| Formula | Space group | Theory | Volumetric expansion from zero-point vibrations relative to the static lattice [% of volume] | Mean atomic volume V<sub>at</sub> (T = 300 K) [A^3/atom] | Theoretical density at a temperature of 300 K [g/cm3] | Static bulk modulus [GPa] | Bulk modulus at 0 K [GPa] | Bulk modulus at room temperature [GPa] | lab value |
|---|---|---|---|---|---|---|---|---|---|
| Ru<sub>2</sub>MnGe | Fm-3m, No. 225 | r²SCAN | 0.38 | 13.42 | 10.20 | 235 | 232 | 227 | - |
| Fe<sub>3</sub>Ge | Pm-3m, No. 221 | r²SCAN | 0.54 | 12.44 | 8.02 | 159 | 156 | 151 | Fe3Ge (P63/mmc): volume 12.21 Å³/atom (diffraction) |